r2SCAN run on Ag4PoSe [Amm2, orthorhombic] finished: N(EF) including spin-orbit coupling = 0.03 per eV per atom
r2SCAN run on NaNbO3 [Pm-3m, cubic] finished: average Na Bader charge = 0.91 e, average Nb Bader charge = 2.92 e, average O Bader charge = -1.28 e
r2SCAN run on h-LiMnBO3 (remark: not the ground state) finished: unit-cell edge length a = 8.152 Å, length of lattice vector c = 3.135 Å [expt.: a = 8.172, c = 3.147 Å (diffraction)]
r2SCAN run on hexagonal PtSn finished: bare conduction-electron plasma energy Ep = 7.44 eV, lowest unscreened intraband plasma energy over electric-field directions = 5.89 eV, lowest-energy plasmon = 15.00 eV, Q_LSP (−ε′/ε″) at 633 nm = 0.71, solar absorptance αs (opaque) = 34 %
r2SCAN run on ZrGaAl [P-6m2, hexagonal] finished: interband ε2 at 3 eV = 17, interband ε2 at 5 eV = 14
WC run on CaSc2Pt3 [P4/mmm, tetragonal] finished: electronic DOS in a window of about ±0.4 eV centered on the Fermi energy = 0.508 states/eV per atom
r2SCAN run on LaPdGe3 [P2/m, monoclinic] finished: electronic DOS at the Fermi energy = 0.32 per eV per atom
r2SCAN+U run on NiPdAlF6 [C2/c] finished: slope of Eg versus pressure = -14.4 meV/GPa, calculated ∂Eg/∂(ln V) = 0.76 eV, calculated derivative of the smallest direct gap with respect to ln V = 0.62 eV, fractional change in magnetic moment per fractional change in volume = 0.06, K = 52.9 GPa
r2SCAN run on Pr2HfS5 [Pnma, orthorhombic] (remark: 4f levels left out) finished: hull distance = 0.0 meV per atom, ρ = 5.93 g/cm³, E_form (SOC) = -2.184 eV per atom
HSE06 run on PbHfS3 [Pnma, orthorhombic] finished: calculated lowest direct bandgap = 2.17 eV, calculated band gap including spin-orbit coupling = 2.01 eV, calculated SOC-corrected minimum direct gap = 2.16 eV
r2SCAN+rVV10 run on TaOBr2 [C2/m, monoclinic] finished: mean atomic volume = 22.6 Å^3/atom
r2SCAN+U run on CaAgCrF6 [P-31c, trigonal] (remark: has imaginary modes) finished: largest imaginary phonon frequency = -17 1/cm, maximum phonon wavenumber = 586 1/cm, highest LO phonon frequency at Γ = 586 1/cm
r2SCAN run on Rb3LiSi4 [Pnma, orthorhombic] finished: Li-site Vzz = -0.193 ×10²¹ V/m², quadrupole asymmetry parameter for lithium = 0.06, magnitude of the Li quadrupole coupling constant = 0.187 MHz, Li NQR frequency ν_NQR (highest line) = 0.093 MHz
PBEsol run on CoCuAl3(11-20) surface [R3m, rhombohedral], 4.1 Å thick film finished: electronic DOS in a window of about ±0.2 eV centered on the Fermi energy = 0.704 states/eV per atom, spin polarisation of the electronic states near the Fermi level = -49.34 %, highest spin moment of any atom = 1.603 Bohr magnetons
r2SCAN run on NbRh5 [Cmmm] finished: absorption cross section per particle volume (C_abs/V) for a small sphere immersed in water, 400 to 700 nm = 7.5 μm²/μm³, absorption cross section per particle volume (C_abs/V) for a small sphere immersed in water, 700 to 1350 nm = 2.5 μm²/μm³
r2SCAN+U run on Ac2ScMoO6 [P2_1/c, monoclinic] finished: Curie–Weiss temperature = -55 K
r2SCAN+rVV10 run on NpBrClF [R3m] finished: electron band mass = 41.00 m_0
DD-RSH-CAM run on M'-type LuTaO4, (100) in-plane biaxial strain of +1.2% finished: calculated energy band gap = 7.05 eV
r2SCAN run on Er2Ru3Si5 [Ibam, orthorhombic] finished: interband ε2 at 0.5 eV = 32, interband ε2 at 0.75 eV = 28, interband ε2 at 1 eV = 26, interband ε2 at 1.25 eV = 19, interband ε2 at 1.5 eV = 16, interband ε2 at 2 eV = 15
r2SCAN run on CaAcZn2 [Fm-3m, cubic] finished: bare conduction-electron plasma energy Ep = 4.69 eV, lowest-energy plasmon = 11.34 eV, Q_LSP (−ε′/ε″) at 633 nm = 0.16, solar absorptance αs (opaque) = 36 %, luminous transmittance of a 10 nm thick film = 21 %, avg. Im ε_inter for λ from 800 to 2500 nm = 30
r2SCAN run on Cs2KPb3Po(CO3)2F3 [P3m1, trigonal] finished: ρ = 5.72 g/cm³, signed distance to the hull of all other phases (positive above) = 29 meV per atom, energy of cohesion = 4.47 eV per atom
r2SCAN run on Ti2AgZn [P4mm] finished: Ag-site Vzz = -1.00 ×10²¹ V/m², quadrupole asymmetry parameter for silver = 0.00, Zn-site Vzz = -0.56 ×10²¹ V/m², quadrupole asymmetry parameter for zinc = 0.00, magnitude of the Zn quadrupole coupling constant = 1.66 MHz, Zn NQR frequency ν_NQR (highest line) = 0.498 MHz
r2SCAN+rVV10 run on C12H12N2O2 [P2_1/c, monoclinic] finished: 11 component of the elastic stiffness tensor in Voigt notation = 26.2 GPa, 12 component of the elastic stiffness tensor in Voigt notation = 12.5 GPa, 13 component of the elastic stiffness tensor in Voigt notation = 7.7 GPa, 22 component of the elastic stiffness tensor in Voigt notation = 15.4 GPa, 23 component of the elastic stiffness tensor in Voigt notation = 10.2 GPa, 33 component of the elastic stiffness tensor in Voigt notation = 38.6 GPa
HSE06 run on YZr2N3 [I4/mmm, tetragonal], (001) in-plane biaxial strain of -1% finished: calculated energy band gap = 0.00 eV